First-principles data

compound	symmetry	case	theory	mean atomic volume [Å³ per atom]	expt.
Sn3NbTe5	P1, no. 1	-	r2SCAN+rVV10	31	-
Sc2Ga3Sn3	Pmmm, no. 47	-	DFT (r2SCAN)	21	-
Ca3AlP3	Pnma, no. 62	-	DFT (r2SCAN)	23	-
Ti6CoS2	P-62m, no. 189	-	DFT (PBEsol)	14	-
Rb2SrCaAsP	Pm, no. 6	-	DFT (PBEsol)	35	-
Na2Ba4W2O11	Amm2, no. 38	-	DFT (r2SCAN)	16	-
orthorhombic LaGaO3	Pnma, no. 62	(001)-plane biaxial strain: -0.75%	CHGNet 0.3.0+D3(BJ) (machine-learned potential)	12	unstrained LaGaO3 (Pnma): volume = 11.74 Å³/atom (diffraction)
Ru4CuAl5	P4/mmm, no. 123	ε_[100] = +3%, uniaxial	DFT (r2SCAN)	13	-